HfTiNi2Cu2In2 (P-4m2), Tl-for-In substitution (TlIn) (site 1 of 2), 1 out of 8 by SevenNet-l3i5 (machine-learned potential) => substitution energy 0.79 eV
NiCoO3 (P-1) by r²SCAN+U => bulk over shear modulus 1.90, longitudinal sound speed 7.65 km/s, transverse sound speed 4.25 km/s, mean sound speed 4.74 km/s, Debye temperature 674 K, minimum lattice thermal conductivity 2.1 W/(m K)
Ba2Pd3AuSb4 (P-4m2) by r²SCAN+rVV10 => interband ε2 (0.5 eV) 55, interband ε2 (0.75 eV) 39, interband ε2 (1 eV) 28, interband ε2 (1.25 eV) 18, interband ε2 (1.5 eV) 11, interband ε2 (2 eV) 8.7
α-arsenic, +1.2% (0001) biaxial strain by PET-OMat-S+D3(BJ) (machine-learned potential) => volume 21.4 Å³ per atom; vs experiment: unstrained As (R-3m): volume 21.30 Å³/atom (4 K, diffraction)
V2MoO6 (P-31m), +2.4% biaxial strain in the (0001) plane by DFT-PBEsol => magnetic moment 0.43 μB per atom
Hg0.3125Mg0.6875Te/InSb on InSb(110) by HSE06 + spin-orbit coupling => hole barrier from the first layer into the second -0.932 eV, computed first layer's gap 1.558 eV, computed second layer's gap 0.077 eV
NaGaCl4 (P212121), electrons by HSE06 + spin-orbit coupling => highest power factor over relaxation time (300 K) 2.9 ×10¹⁰ W/(m K² s), highest power factor over relaxation time (600 K) 7.6 ×10¹⁰ W/(m K² s), highest power factor over relaxation time (900 K) 13 ×10¹⁰ W/(m K² s)
Ba2AuZn3In4 (P-4m2) by DFT-r2SCAN => mean Bader charge (Ba) 1.25 e, mean Bader charge (Au) -1.00 e, mean Bader charge (Zn) -0.32 e, mean Bader charge (In) -0.14 e